Task: estimate the r2SCAN+rVV10 result for MgHg2CdS4 (space group I-42m).
Answer: phonon contribution to the entropy (T = 50 K) 66.4 J/(mol K), phonon contribution to the entropy (T = 100 K) 130.4 J/(mol K), phonon contribution to the entropy (T = 200 K) 230.4 J/(mol K), phonon contribution to the entropy (T = 298 K) 300.8 J/(mol K), phonon contribution to the entropy (T = 600 K) 433.6 J/(mol K) and phonon contribution to the entropy (T = 1000 K) 534.4 J/(mol K)

Q: What does PBEsol+DMFT give for Co6Ag (space group C2/m)?
A: The Sommerfeld coefficient γ is 137.97 mJ/(mol K²).

Task: estimate the r²SCAN result for La6Ga2Si (space group Immm).
Answer: energy above the convex hull 82 meV atom⁻¹, energy of cohesion 4.22 eV atom⁻¹, electronic DOS g(EF) 0.91 per eV per atom, γ_bare 19.35 mJ/(mol K²) and D_calc 5.99 g/cm3

Task: estimate the r²SCAN result for Li2Ga2GeS6 (space group Fdd2).
Answer: phonon contribution to the entropy (T = 50 K) 32 J/(mol K), phonon contribution to the entropy (T = 100 K) 98 J/(mol K), phonon contribution to the entropy (T = 200 K) 221 J/(mol K), phonon contribution to the entropy (T = 298 K) 312 J/(mol K), phonon contribution to the entropy (T = 600 K) 493 J/(mol K) and phonon contribution to the entropy (T = 1000 K) 630 J/(mol K)

Task: estimate the r²SCAN result for Sc4AgGa3 (space group P4/mmm).
Answer: energy above the convex hull 28 meV atom⁻¹, energy of cohesion 4.01 eV atom⁻¹, electronic DOS g(EF) 0.58 per eV per atom, γ_bare 11.04 mJ/(mol K²) and D_calc 5.42 g/cm3

Task: estimate the r²SCAN result for La8Co2Ir (space group C2/m).
Answer: energy above the convex hull 82 meV atom⁻¹, energy of cohesion 4.51 eV atom⁻¹, electronic DOS g(EF) 0.94 per eV per atom, γ_bare 24.3 mJ/(mol K²), D_calc 6.81 g/cm3 and energy of formation including the spin-orbit interaction -0.142 eV atom⁻¹

Q: What does r²SCAN give for Au5AlSn2 (space group C2/m)?
A: The energy above the convex hull is 115 meV atom⁻¹, the energy of cohesion is 3.48 eV atom⁻¹, the electronic DOS g(EF) is 0.32 per eV per atom, the γ_bare is 6.00 mJ/(mol K²), the D_calc is 12.68 g/cm3 and the energy of formation including the spin-orbit interaction is -0.081 eV atom⁻¹.

Q: What does r2SCAN+rVV10 give for MgIn5Se8 (space group F-43m)?
A: The energy above the convex hull is 32 meV atom⁻¹, the energy of cohesion is 3.38 eV atom⁻¹, the electronic DOS g(EF) is 0.20 per eV per atom, the γ_bare is 6.6 mJ/(mol K²) and the D_calc is 5.53 g/cm3.

Task: estimate the r²SCAN result for La2NiIr4Sn3 (space group P-4m2).
Answer: energy above the convex hull 88 meV atom⁻¹, energy of cohesion 5.63 eV atom⁻¹, electronic DOS g(EF) 0.52 per eV per atom, γ_bare 12.3 mJ/(mol K²), D_calc 11.64 g/cm3 and energy of formation including the spin-orbit interaction -0.533 eV atom⁻¹

Q: What does PBEsol+DMFT give for WCrNi6 (space group Pmm2) (-2% uniaxial strain along [010])?
A: The Sommerfeld coefficient γ is 27.712 mJ/(mol K²).

Task: estimate the r²SCAN result for MnAu6Zn5 (space group P2/m).
Answer: energy above the convex hull 10 meV atom⁻¹, energy of cohesion 2.83 eV atom⁻¹, electronic DOS g(EF) 0.27 per eV per atom, γ_bare 7.7 mJ/(mol K²), D_calc 13.72 g/cm3 and energy of formation including the spin-orbit interaction -0.249 eV atom⁻¹

Experiment gives CsI3 (Pnma) a standard entropy of 235.2 J/(mol K) (298.15 K, National Bureau of Standards evaluation of measurements).
Q: What does r2SCAN+rVV10 give for CsI3 (space group Pnma)?
A: The phonon contribution to the entropy (T = 50 K) is 69.2 J/(mol K), the phonon contribution to the entropy (T = 100 K) is 127.6 J/(mol K), the phonon contribution to the entropy (T = 200 K) is 193.6 J/(mol K), the phonon contribution to the entropy (T = 298 K) is 232.8 J/(mol K), the phonon contribution to the entropy (T = 600 K) is 302.0 J/(mol K) and the phonon contribution to the entropy (T = 1000 K) is 353.2 J/(mol K).